Calculations on Ra2Cu2VF12 in P-1 with r2SCAN+U yield an average volume per atom of 14.1 Å³ per atom.
With DFT (LDA), we obtain for PdSiGe in Pmn2<sub>1</sub> an average volume per atom of 16.2 Å³ per atom.
Calculations on Cd<sub>2</sub>HgZnSe<sub>3</sub>S in Pmm2 with MACE-MPA-0 (machine-learned potential) yield an average volume per atom of 27.5 Å³ per atom.
With DFT-r2SCAN, we obtain for Ga2SiN3 in Pmc21 an average volume per atom of 11.5 Å³ per atom.
With DFT-r2SCAN, we obtain for TiTaCAs in P63mc an average volume per atom of 13.7 Å³ per atom.
Calculations on magnesium aluminum oxide (MgAl<sub>2</sub>O<sub>4</sub>) in R3m (-2.4% uniaxial strain parallel to [11-20]) with DFT-PBEsol yield an average volume per atom of 9.4 Å³ per atom. Experimentally, unstrained MgAl2O4 (Fd-3m) has a volume of 9.45 Å³/atom (diffraction).
Calculations on Nb<sub>3</sub>AuC<sub>2</sub> in P6<sub>3</sub>/mmc with DFT-r2SCAN yield an average volume per atom of 13.8 Å³ per atom.
Calculations on Cu2SnTe2S in Imm2 with r2SCAN+rVV10 yield an average volume per atom of 25.2 Å³ per atom.
Calculations on CaFeCoC<sub>2</sub> in I-4m2 with DFT-PBEsol yield an average volume per atom of 11.3 Å³ per atom.
With DFT-r2SCAN, we obtain for YScTi<sub>2</sub>Ge<sub>2</sub> in P4mm an average volume per atom of 19.9 Å³ per atom.
Calculations on AgCu2PdCl6 in P-1 with r2SCAN+U+rVV10 yield an average volume per atom of 20.6 Å³ per atom.
Calculations on Li2PtH6 in Fm-3m (+1% uniaxial strain along [110]) with DFT-PBEsol yield an average volume per atom of 8.0 Å³ per atom.